DFT results

Within r2SCAN+U, Fe2O6W [Pbcn] is found to have a frequency of the lowest Γ-point optical mode of 39 cm^-1.

Within PET-MAD-S 1.6 (machine-learned potential), scheelite SrWO4 [I41/a] (+1.6% uniaxial strain along [110]) is found to have a strain energy of 1.124 meV per atom and a σ (uniaxial, tension positive) of 1.521 GPa.

MgNa2O4Si [Pna2_1] was studied in r²SCAN, where its distance to the convex hull equals 0.0 meV per atom, its atomization energy per atom equals 5.15 eV/atom and its ρ equals 2.67 g/cc.

amorphous Si0.51P0.26Y0.23O2.02 was studied in r2SCAN+rVV10 (remark: a learned potential made the glass), where its Cahill minimum lattice thermal conductivity at room temperature equals 0.98 W/mK, its Cahill minimum lattice thermal conductivity κ_min at high temperature equals 1.1 W/mK, its longitudinal elastic wave speed equals 5.48 km/s and its transverse sound velocity v_t equals 3.05 km/s.

Within r2SCAN with HSE06 band edges, LaSn3 in contact with InGaAs2(001) (remark: this method failed its lab check) is found to have a Schottky barrier to the conduction band of -0.45 eV and a Schottky barrier to the valence band of 0.97 eV.

Experiment gives Cl6Cs2LuNa (Fm-3m) a formation enthalpy of -2390 kJ/mol (ideal cryolite (elpasolite), cubic, single crystal, 298 K, solution calorimetry with thermochemical cycle). Within r2SCAN+rVV10, double perovskite Cl6Cs2LuNa is found to have a formation enthalpy of -2.5 eV/atom.

Within r²SCAN, C3Nb2Ta [C2/m] is found to have a L* of 73, an a* of 4, a b* value of 16 and a CIELAB chroma of 17.

Within r2SCAN+rVV10 with HSE06 band edges, the H interstitial (H_i) in potassium tetrabromoindate [Pnna] (Δμ at the growth limit of lowest defect ΔH_f) is found to have a midgap formation energy of 1.49 eV.

Within r²SCAN, AuHf3Ru2 [P4/mmm] is found to have a shear modulus of 75.4 GPa, a Young's modulus of 199 GPa, a Poisson's ratio ν of 0.32, a ρ of 14.6 g/cc, a B of 185 GPa and a universal anisotropic index of 0.25.

Within r2SCAN+U, a neutral Y vacancy (V_Y) in mullite-type Mn2O5Y (under yttrium-rich conditions) is found to have a change in total magnetic moment of 3 Bohr magnetons.

manganese tetraboride [Pnnm] (calculated at 300 K) was studied in r²SCAN (remark: metallic, and in good metals electrons carry most of the heat; the lattice part leaves out scattering by electrons, so may be too high), where its electronic contribution to the thermal conductivity (WF law, PBEsol, 300 K) equals 20 W/mK, its lattice thermal conductivity equals 71 W/mK, its lattice thermal conductivity κ_pure of isotopically pure material equals 75 W/mK, its lattice thermal conductivity of a polycrystal with 100 nm grains equals 31 W/mK, its thermal diffusivity α (lattice only) equals 22 mm²/s, its C_V/V equals 3.21 MJ/(m³ K) and its heat-capacity-weighted anharmonic linewidth-to-frequency ratio in percent equals 0.34.

lithium aluminum selenide [Pna2_1] was studied in r²SCAN, where its percent expansion of the a axis for 1% volume expansion equals 0.29, its axial strain ε_b (%) at a volume strain of 1% equals 0.40 and its percentage change in lattice constant c for a volume change of 1% equals 0.31.

Within r²SCAN, O5Pb3Ti [P4mm] is found to have a ρ of 8.09 g/cc, a ΔE vs. competing phases of 107 meV per atom and an atomization energy per atom of 4.90 eV/atom.

AlAuZr [P-6m2] was studied in r²SCAN, where its softest optical mode frequency at q = 0 (negative if unstable) equals 93.28 cm^-1.

Within r2SCAN+rVV10 shifted to the HSE06 gap, NaTlO [Pmmn] is found to have a refractive index at 589 nm for light polarized along a of 3.53, a real part of the refractive index for E ∥ b at 589 nm of 4.12 and a n (E ∥ c, λ = 589 nm) of 2.97.

Within r²SCAN, AsLi2Mn2RbSi [P4/nmm] is found to have a maximum magnetic moment on an individual atom of 3.93 Bohr magnetons, a saturation magnetization of 0.00 T and a lowest energy among non-FM spin configurations, referenced to FM of -330 meV per magnetic atom.

Within HSE06+SOC, electron transport in lanthanum gallate [Pm-3m] is found to have a peak thermoelectric power factor per relaxation time at room temperature of 5.7 ×10¹⁰ W/(m K² s), a peak thermoelectric power factor per relaxation time at 600 K of 17 ×10¹⁰ W/(m K² s) and a peak thermoelectric power factor per relaxation time at 900 K of 28 ×10¹⁰ W/(m K² s).

AgCsCu2I4 [I222] was studied in r2SCAN+rVV10, where its distance to the convex hull equals 75 meV per atom, its atomization energy per atom equals 2.80 eV/atom, its ρ equals 4.86 g/cc and its ΔE_f with SOC equals -0.530 eV/atom.

Within r²SCAN, Cu3IrNi4 [P2/c] is found to have a n(Ni 3d) per atom summed over filled states of 8.8, a nickel 3d band centre (filled states only, Fermi level at zero) of -2.00 eV, a n(Ir 5d) per atom summed over filled states of 8.2, an iridium 5d band centre (filled states only, Fermi level at zero) of -3.31 eV, a n(Cu 3d) per atom summed over filled states of 9.7 and a copper 3d band centre (filled states only, Fermi level at zero) of -3.05 eV.

Within r2SCAN+SOC, GaIrNiTa [I-4m2] is found to have a m_orb(Ni) for M ∥ c of 0.044 Bohr magnetons, a Ta orbital magnetic moment (spin quantization axis along a) of -0.014 Bohr magnetons and a Ni orbital magnetic moment (spin quantization axis along a) of 0.036 Bohr magnetons.

Within PET-OMAD-S (machine-learned potential), NbTiZn2 [P4/mmm] is found to have a modulus of rigidity (Hill average) of 50.71 GPa, an E_VRH of 135.0 GPa, an elastic tensor component C11 of 175.6 GPa, an elastic tensor component C12 of 101.7 GPa, an elastic tensor component C13 of 119.0 GPa and an elastic tensor component C33 of 173.6 GPa.

Within r²SCAN, InO19Ta7 [P-6c2] (calculated at 300 K) is found to have a lattice thermal conductivity of 1.5 W/mK, a lattice thermal conductivity κ_pure of isotopically pure material of 1.5 W/mK, a lattice thermal conductivity of a polycrystal with 100 nm grains of 1.5 W/mK, a thermal diffusivity α (lattice only) of 0.60 mm²/s, a C_V/V of 2.53 MJ/(m³ K) and a heat-capacity-weighted anharmonic linewidth-to-frequency ratio in percent of 6.2.

tetraindium triselenide [Pnnm] was studied in r2SCAN+rVV10, where its ρ equals 5.96 g/cc, its ΔE vs. competing phases equals 9 meV per atom and its atomization energy per atom equals 3.22 eV/atom.

Ba3Ni3Zn [Cmcm] was studied in r²SCAN, where its mean atomic volume equals 25 Å³ per atom.